DFT results

formula  symmetry  system  lab value  theory  remark  result
Hf2PSe2  R-3m  -  -  r²SCAN  -  root mean square Fermi speed 0.71 ×10⁶ m/s; coupling weighted logarithmic mean phonon energy 13 meV; coupling weighted root mean square phonon energy 18 meV; lambda times mean square phonon energy 150 meV²; phonon energy below which half of lambda lies 10 meV; highest phonon energy 46 meV
PuH2Cl8  P-1  -  -  r²SCAN+rVV10  -  electron mass (at 2° from a) 6.3 m_e; electron mass (at 16° from b) 29 m_e; electron mass (at 16° from the normal to the ab plane) 43 m_e
Cs2PaF7  C2/c  -  -  r²SCAN  -  density 5.67 g/cm³; energy above competing phases -25 meV/atom; cohesive energy 5.16 eV/atom
alpha-Ta2C  P-3m1  +3.38% shear strain between [1-100] and [0001]  -  HSE  doubtful: the k-mesh, or the interpolation on it, may be too coarse  density of states within about 0.2 eV of the Fermi level 0.179 states/eV per atom
Ra2LaIrO6  Fm-3m  -  -  r²SCAN  -  wavelength (dip in reflectance) 420 nm; reflectance (dip in reflectance) 9 %
MgZr2  R-3m  -  -  r²SCAN  -  resistivity rise at 300 K 0.35 % per K; resistivity at 77 K 11 μΩ cm; resistivity of 8nm wire along best of three axes at 300 K 56 μΩ cm; current weighted mean free path at 300 K 4.0 nm; Drude lifetime at 300 K 7.1 fs; electronic thermal conductivity by Wiedemann Franz at 300 K 13 W/(m K)
Ga7Te10  R32  -  -  r²SCAN+rVV10  -  electrons per atom (filled shells, Ga 4s) 1.2; band centre from the valence band top (filled shells, Ga 4s) -7.03 eV; electrons per atom (filled shells, Ga 4p) 1.9; electrons per atom (filled shells, Te 5s) 1.7; band centre from the valence band top (filled shells, Te 5s) -11.02 eV; electrons per atom (filled shells, Te 5p) 4.2
Na2AcBiSe4  P2/m  -  -  MACE-MPA-0 (machine-learned potential)  -  lowest optical phonon at the zone centre (negative if imaginary) 24.91 cm⁻¹
InGa3O6  P-1  interstitial Ga (Ga_i)  -  r²SCAN with HSE06 band edges  further charges may be stable  unpaired electrons (charge +3) 0.00; unpaired electrons (charge +2) 1; unpaired electrons (charge +1) 0.00
W3MoS8  P-6m2  at 300 K  -  r²SCAN+rVV10  -  median speed (heat carriers along the worst direction) 1.4 km/s; median lifetime (heat carriers along the worst direction) 200 ps
C10H18BaN2O18  C2/m  -  -  r²SCAN+rVV10  -  electron effective mass 3.70 m_e
CaSn5Se6  C2/m  negative charge carriers (e⁻)  -  r²SCAN with spin–orbit coupling  The undoped crystal's own electrons and holes change the coefficient by 10 μV/K or more up to 10¹⁹ per cm³ at 600 K and up to 10¹⁹ at 900 K, and the second set's often at heavier doping and lower temperature too. Those values hang on the gap, and on giving electrons and holes the same relaxation time. r2SCAN usually makes a gap too narrow. HSE06 gives these bands a gap of 0.35 eV  highest power factor over relaxation time (with a coefficient of at least 100 microvolt per K, 300 K) 7.3 ×10¹⁰ W/(m K² s)
V(BF4)F  C2/c  -  -  r²SCAN+U  -  largest spin moment within a sphere 2.22 μB; mean spin splitting in the top 1 eV of filled states 0.012 eV; mean spin splitting in the bottom 1 eV of empty states 0.080 eV; best other order less best altermagnet -0.1 meV per magnetic atom
V4As3  C2/m  -  -  r²SCAN  -  density 6.54 g/cm³; energy above competing phases -4 meV/atom; cohesive energy 4.53 eV/atom; states at Fermi level 0.42 per eV per atom
Pd7Cd  Fm-3m  +1.2% biaxial strain in the (110) plane  -  r²SCAN  -  volume 15.5 Å³/atom
KPu(SO4)2  P-1  -  -  r²SCAN+U  -  field gradient Vzz (K) 1.99 ×10²¹ V/m²; field gradient's asymmetry (K) 0.37; quadrupole coupling size (K) 2.90 MHz; highest NQR line (K) 1.48 MHz
CdZn4Te4S  I-4  -  -  HSE  -  computed least direct gap 2.17 eV; computed band gap with spin-orbit coupling 1.91 eV
Nb5Mo4  I4/mmm  -  -  GGA-PBEsol  -  density of states within about 0.2 eV of the Fermi level 0.632 states/eV per atom; shear modulus (Hill average) 88.29 GPa; Young's modulus (Hill average) 234.1 GPa; elastic constant C11 381.0 GPa; elastic constant C12 142.1 GPa; elastic constant C13 142.9 GPa
DyNi(SO4)(OH)3  Pnma  -  -  r²SCAN+U  -  rms displacement at 298 K (Dy, a) 0.068 Å; rms displacement at 298 K (Dy, b) 0.108 Å; rms displacement at 298 K (Dy, c) 0.078 Å; rms displacement at 298 K (Ni, a) 0.079 Å; rms displacement at 298 K (Ni, b) 0.072 Å; rms displacement at 298 K (Ni, c) 0.077 Å
In2SnTeO8  Cmmm  -  -  HSE  -  computed band gap 2.45 eV
Sr2HfTe4  Pbam  -  -  r²SCAN+rVV10  -  formation energy -1.50 eV/atom
GaAlSb2  P-4m2  -  -  r²SCAN+rVV10  -  specific heat at 300 K 0.274 J/(g K)
Si2Tb2O7/InP gate stack  -  -  -  r²SCAN  a learned potential made the glass; this method failed its lab check  insulator density 5.251 g/cm³; insulator's optical permittivity 2.980
MnCo2Pd9  P4/mmm  on the lattice of MnCo2Ni9  -  GGA-PBEsol  -  mean distance to the nearest neighbour 2.454 Å; mean distance from the Pd site to its 12 nearest neighbours 2.463 Å
Sr2Bi  I4/mmm  -  -  r²SCAN+rVV10  -  rms displacement at 298 K (Sr, c) 0.118 Å; rms displacement at 298 K (Sr, perpendicular to c) 0.127 Å; rms displacement at 298 K (Bi, c) 0.097 Å; rms displacement at 298 K (Bi, perpendicular to c) 0.116 Å
NaNbO3  Pmn21  -  NaNbO3 (Pmc21): field gradient asymmetry 0.7 (for Nb, give or take 0.1, by nuclear magnetic resonance), quadrupole coupling 20.3 MHz (for Nb, for ⁹³Nb, by nuclear magnetic resonance)  r²SCAN  -  field gradient Vzz (Nb) -2.47 ×10²¹ V/m²; field gradient's asymmetry (Nb) 0.80; quadrupole coupling size (Nb) 19.1 MHz; highest NQR line (Nb) 3.01 MHz
Fm-3m CeO2(110) on F-43m AlP(110)  -  -  -  r²SCAN+rVV10  -  work of separation 2.03 J/m²; shortest distance across 1.78 Å; interface dipole -2.55 eV
ErOF  R-3m  -  -  r²SCAN  -  electron Frohlich coupling 4.72; electron polaron binding 313 meV; hole Frohlich coupling 6.78; mean longitudinal polar phonon 62 meV
La3Ir2Zn4  C2/m  iridium-193 Mössbauer spectra  -  r²SCAN  -  isomer shift against Ir metal (Ir) 1.66 mm/s
LiCd2InSe4  Cm  -  -  r²SCAN+rVV10  -  distance to the next valence band 0.02 eV
GaAl3N3As  Pm  -  -  r²SCAN+D3(BJ)  -  density of states within about 0.4 eV of the Fermi level 0.042 states/eV per atom
CaYIn  P63/mmc  -  -  r²SCAN  -  computed band gap 0.00 eV